- AuSbSn (P3m1, #156): HSE06 wavenumber of the lowest-lying optical phonon at the Brillouin zone centre (negative if imaginary) 84.40 1/cm
- Li₂PbRaSe₄ (I-42m, #121): PET-MAD-S 1.6 (machine-learned potential) wavenumber of the lowest-lying optical phonon at the Brillouin zone centre (negative if imaginary) 52.53 1/cm
- AsOF (Pna21): PET-OMat-S+D3(BJ) (machine-learned potential) (remark: doubtful: it relaxed to a cell whose proportions differ from the given one's by over 8%) wavenumber of the lowest-lying optical phonon at the Brillouin zone centre (negative if imaginary) 53.89 1/cm
- Na3InP2 (Ibam): r2SCAN wavenumber of the lowest-lying optical phonon at the Brillouin zone centre (negative if imaginary) -29.42 1/cm, average ε∞ 6.632, n_avg (long-wavelength limit, mean over directions) 2.575
- Al₃Ga₃Ni₄V₂ (I4/mmm, #139): PBEsol wavenumber of the lowest-lying optical phonon at the Brillouin zone centre (negative if imaginary) 116.6 1/cm
- C₂HgN₂ (I-42d, #122), under 0.5 GPa pressure: rVV10 wavenumber of the lowest-lying optical phonon at the Brillouin zone centre (negative if imaginary) 41.17 1/cm
- 3R-CuInO₂, +2.4% shear deformation between [0001] and [1-100]: PBEsol wavenumber of the lowest-lying optical phonon at the Brillouin zone centre (negative if imaginary) 124.7 1/cm
- GePb₂Sn (P3m1, #156): PBEsol wavenumber of the lowest-lying optical phonon at the Brillouin zone centre (negative if imaginary) 17.93 1/cm
- Cs2SrPb2Se4 (C2/m), -1.5% biaxial strain in the (001) plane: r2SCAN wavenumber of the lowest-lying optical phonon at the Brillouin zone centre (negative if imaginary) 27.74 1/cm, average ε∞ 5.487, n_avg (long-wavelength limit, mean over directions) 2.342
- InAl2AsBi2 (P3m1): LDA wavenumber of the lowest-lying optical phonon at the Brillouin zone centre (negative if imaginary) 26.52 1/cm
- Ga2AlAsSb2 (I-4m2): PBEsol wavenumber of the lowest-lying optical phonon at the Brillouin zone centre (negative if imaginary) 53.23 1/cm
- Ba4SeS2Te (Pmmm): r2SCAN wavenumber of the lowest-lying optical phonon at the Brillouin zone centre (negative if imaginary) 41.78 1/cm, average ε∞ 4.736, n_avg (long-wavelength limit, mean over directions) 2.176
- CGe₂Si₅ (P3m1, #156), +1.5% shear deformation between [11-20] and [1-100]: MACE-MPA-0 (machine-learned potential) wavenumber of the lowest-lying optical phonon at the Brillouin zone centre (negative if imaginary) 73.31 1/cm
- Al₃CaFe₂ (P4/mmm, #123), +2.25% shear deformation between [110] and [001]: MACE-MPA-0 (machine-learned potential) wavenumber of the lowest-lying optical phonon at the Brillouin zone centre (negative if imaginary) 122.4 1/cm
- BaGeLi₂O₄ (I-42m, #121): PBEsol wavenumber of the lowest-lying optical phonon at the Brillouin zone centre (negative if imaginary) 132.6 1/cm, average ε∞ 3.457, n_avg (long-wavelength limit, mean over directions) 1.859, signed birefringence (nε − nω) 0.023
- Ba3Sr3P3ICl2 (Cm), -2.4% biaxial strain in the (001) plane: PBEsol wavenumber of the lowest-lying optical phonon at the Brillouin zone centre (negative if imaginary) 58.97 1/cm
- BaO₄Sr (Cmmm, #65), (100) plane strained biaxially by -1%: PBEsol wavenumber of the lowest-lying optical phonon at the Brillouin zone centre (negative if imaginary) -143.5 1/cm, average ε∞ 3.555, n_avg (long-wavelength limit, mean over directions) 1.885
- SnTi₂Zn (P4/mmm, #123): LDA wavenumber of the lowest-lying optical phonon at the Brillouin zone centre (negative if imaginary) 147.9 1/cm
- Ba₆IrO₂ (C2/m, #12): PBEsol wavenumber of the lowest-lying optical phonon at the Brillouin zone centre (negative if imaginary) 21.14 1/cm
- paratellurite (O₂Te), (110) plane strained biaxially by -2%: PBEsol wavenumber of the lowest-lying optical phonon at the Brillouin zone centre (negative if imaginary) 65.76 1/cm, average ε∞ 6.312, n_avg (long-wavelength limit, mean over directions) 2.512; vs measured: unstrained O2Te (P41212): refractive index = 2.27 (at 633 nm); unstrained O2Te (alpha, tetragonal paratellurite, P41212): electronic permittivity = 5.38 (single crystal, along c, 300 K, FT-IR reflectance)
- Ga5PBi3Sb (R3m): PBEsol wavenumber of the lowest-lying optical phonon at the Brillouin zone centre (negative if imaginary) 24.68 1/cm
- CdHgMg₂Se₄ (Pm, #6): r2SCAN wavenumber of the lowest-lying optical phonon at the Brillouin zone centre (negative if imaginary) 19.61 1/cm
- AgCaPd₂Zn₂ (P-3m1, #164): SevenNet-l3i5 (machine-learned potential) wavenumber of the lowest-lying optical phonon at the Brillouin zone centre (negative if imaginary) 66.71 1/cm
- Cs₂PSbSn₂ (P3m1, #156): r2SCAN wavenumber of the lowest-lying optical phonon at the Brillouin zone centre (negative if imaginary) 34.22 1/cm